According to r2SCAN, LiBeN [No. 14] has a mean atomic volume of 8 Å3/atom. As measured, it has a volume of 8.58 Å³/atom (diffraction).
According to r2SCAN0, Cs$_{2}$RbLuCl$_{6}$ [No. 225] has a mean atomic volume of 36 Å3/atom.
At the HSE06 level, CsMgP [No. 129] shows a mean atomic volume of 29 Å3/atom.
According to r2SCAN, MgGeO$_{2}$F$_{2}$ [No. 65] has a mean atomic volume of 10 Å3/atom.
At the r2SCAN level, NiAs-type magnesium sulphide shows a mean atomic volume of 18 Å3/atom. Experimentally, MgS (Fm-3m) has a volume of 17.61 Å³/atom (diffraction).
According to PET-OMAD-S (machine-learned potential), TaHfWC$_{3}$ [No. 107] has a mean atomic volume of 11 Å3/atom.
At the r2SCAN level, sodium hydrogen sulfide [No. 160] shows a mean atomic volume of 17 Å3/atom.
According to PBE, LaZnBiO [No. 129] has a mean atomic volume of 23 Å3/atom.
According to PBEsol, Tl [P63/mmc] has a mean atomic volume of 28 Å3/atom. In the lab, Tl (P63/mmc) shows a volume of 28.04 Å³/atom (5 K, diffraction).
According to r2SCAN+rVV10, copper silver selenide [No. 63] has a mean atomic volume of 19 Å3/atom. When AgCuSe (Pmmn) is measured, the volume is 17.57 Å³/atom (diffraction).
At the PBE level, elpasolite Cs2KBiF6 shows a mean atomic volume of 23 Å3/atom. As measured, it has a volume of 21.83 Å³/atom (diffraction).
According to r2SCAN, half-Heusler TmNiSb has a mean atomic volume of 20 Å3/atom. Experimentally, TmNiSb (F-43m) has a volume of 20.26 Å³/atom (diffraction).